A15 Mo3Ge; PBEsol+DMFT; Sommerfeld coefficient γ 5.392 mJ/(mol K²)
Ni50Ta30B20 metallic glass; r2SCAN (remark: a learned potential made the glass); phonon entropy at 300 K 3.39 k_B per atom; ZPVE 45.4 meV/atom
YIrGe2 [Immm]; r2SCAN; vibrational entropy at 50 K 14.0 J/(mol K); vibrational entropy at 100 K 48.4 J/(mol K); vibrational entropy at 200 K 103.2 J/(mol K); vibrational entropy at 298 K 140.0 J/(mol K); vibrational entropy at 600 K 208.0 J/(mol K); vibrational entropy at 1000 K 258.4 J/(mol K)
WMo4 [I4/m]; r2SCAN; E above hull 4 meV/atom; cohesion energy 6.10 eV/atom; DOS at E_F 0.52 per eV per atom; γ_band 6.10 mJ/(mol K²); volumetric mass density 12.01 g/cm^3; E_form (SOC) 0.005 eV/atom
LaNi5Sn [P6_3/mmc]; r2SCAN; E above hull 23 meV/atom; cohesion energy 4.64 eV/atom; DOS at E_F 0.69 per eV per atom; γ_band 11.41 mJ/(mol K²); volumetric mass density 8.86 g/cm^3; E_form (SOC) -0.285 eV/atom
MnPt3 [I4/mmm]; r2SCAN; E above hull 22 meV/atom; cohesion energy 5.56 eV/atom; DOS at E_F 0.63 per eV per atom; γ_band 5.92 mJ/(mol K²); volumetric mass density 17.7 g/cm^3; E_form (SOC) -0.472 eV/atom
rock-salt lead(II) sulfide (PbS); r2SCAN+rVV10; vibrational entropy at 50 K 18.4 J/(mol K); vibrational entropy at 100 K 41.0 J/(mol K); vibrational entropy at 200 K 71.2 J/(mol K); vibrational entropy at 298 K 90.2 J/(mol K); vibrational entropy at 600 K 124.4 J/(mol K); vibrational entropy at 1000 K 149.8 J/(mol K) [expt.: standard entropy 91.2 J/(mol K) (298.15 K, evaluated compilation)]
Rh3Si2 [C2/m]; PBEsol+DMFT; Sommerfeld coefficient γ 2.990 mJ/(mol K²)
chromium gallium carbide (Cr2GaC) [P6_3/mmc]; r2SCAN; E above hull 0.0 meV/atom; cohesion energy 4.46 eV/atom; DOS at E_F 0.37 per eV per atom; γ_band 3.48 mJ/(mol K²); volumetric mass density 6.50 g/cm^3 [expt.: Sommerfeld coefficient 20.248 mJ/(mol K²) (Cr2AlC type, specific heat), density 6.81 g/cm³ (theoretical density from lattice parameters)]
ErCl3 [C2/m]; r2SCAN+rVV10; vibrational entropy at 50 K 28.0 J/(mol K); vibrational entropy at 100 K 62.8 J/(mol K); vibrational entropy at 200 K 116.4 J/(mol K); vibrational entropy at 298 K 152.8 J/(mol K); vibrational entropy at 600 K 220.4 J/(mol K); vibrational entropy at 1000 K 270.8 J/(mol K) [expt.: standard entropy 175.1 J/(mol K) (298.15 K, quoted from Konings and Kovács's 2003 assessment)]
PdCrTiO6 [P42nm]; r2SCAN; C_v(50 K) 13.5 J/(mol K); C_v(100 K) 52.2 J/(mol K); C_v(200 K) 123.3 J/(mol K); C_v(298 K) 163.8 J/(mol K); C_v(600 K) 206.1 J/(mol K); C_v(1000 K) 216.9 J/(mol K)
a-Ge34As15Se51; r2SCAN+rVV10 (remark: a learned potential made the glass); phonon entropy at 300 K 4.73 k_B per atom; ZPVE 28.0 meV/atom
zirconium digermanide (ZrGe2) [Cmcm]; r2SCAN; average atomic volume at 300 K 18.44 Å³/atom; crystal density (300 K) 7.10 g/cm^3; bulk modulus without zero-point or thermal effects 115 GPa; 0 K bulk modulus 114 GPa; 300 K bulk modulus 111 GPa; isobaric heat capacity at 300 K 72.3 J/(mol K) [expt.: volume 17.78 Å³/atom (diffraction)]
Fe3Cu2 [R-3m]; PBEsol+DMFT (remark: not the ground state); Sommerfeld coefficient γ 29.685 mJ/(mol K²)
Ti4VGa5 (110) surface [P4/mmm], 3.9 Å thick; PBEsol+DMFT; Sommerfeld coefficient γ 154.4 mJ/(mol K²)
MgSb2Te4 [R-3m]; r2SCAN+rVV10; C_v(50 K) 93.8 J/(mol K); C_v(100 K) 143.5 J/(mol K); C_v(200 K) 165.2 J/(mol K); C_v(298 K) 170.1 J/(mol K); C_v(600 K) 173.6 J/(mol K); C_v(1000 K) 174.3 J/(mol K)
Sr2FeH6 [Fm-3m]; r2SCAN; C_v(50 K) 23.4 J/(mol K); C_v(100 K) 52.2 J/(mol K); C_v(200 K) 78.3 J/(mol K); C_v(298 K) 104.4 J/(mol K); C_v(600 K) 162.9 J/(mol K); C_v(1000 K) 196.2 J/(mol K)
Mg4IrPtGe2 [P-6m2]; r2SCAN; E above hull 0.0 meV/atom; cohesion energy 4.01 eV/atom; DOS at E_F 0.16 per eV per atom; γ_band 3.04 mJ/(mol K²); volumetric mass density 7.51 g/cm^3; E_form (SOC) -0.577 eV/atom
Sr6Ge2NS [P2_1/c]; r2SCAN+rVV10; E above hull 53 meV/atom; cohesion energy 3.78 eV/atom; DOS at E_F 0.57 per eV per atom; γ_band 13.4 mJ/(mol K²); volumetric mass density 3.97 g/cm^3
La6SbS5 [C2/m]; r2SCAN+rVV10; E above hull 34 meV/atom; cohesion energy 5.90 eV/atom; DOS at E_F 0.49 per eV per atom; γ_band 13.8 mJ/(mol K²); volumetric mass density 5.76 g/cm^3; E_form (SOC) -2.275 eV/atom
CrAl5 [R-3c]; r2SCAN; E above hull 50 meV/atom; cohesion energy 3.66 eV/atom; DOS at E_F 0.32 per eV per atom; γ_band 4.56 mJ/(mol K²); volumetric mass density 3.50 g/cm^3
Co2AlSi2 [P-3m1]; PET-OMAD-S (machine-learned potential); lowest zone-center optical phonon frequency (negative if imaginary) 219.1 cm⁻¹; linear CTE α_avg (300 K) 9.262 ppm/°C; basal-plane linear expansion coefficient α_⊥ at 300 K 12.57 ppm/°C; α_c at 300 K 2.637 ppm/°C; Grüneisen constant γ at 300 K 1.682; Cp (300 K) 107.60 J/(mol K)
VNiGe [Pnma]; r2SCAN; E above hull 0.0 meV/atom; cohesion energy 4.80 eV/atom; DOS at E_F 0.15 per eV per atom; γ_band 1.05 mJ/(mol K²); volumetric mass density 7.66 g/cm^3
full-Heusler Fe2VGe; r2SCAN; E above hull 62 meV/atom; cohesion energy 4.61 eV/atom; DOS at E_F 0.34 per eV per atom; γ_band 3.20 mJ/(mol K²); volumetric mass density 8.22 g/cm^3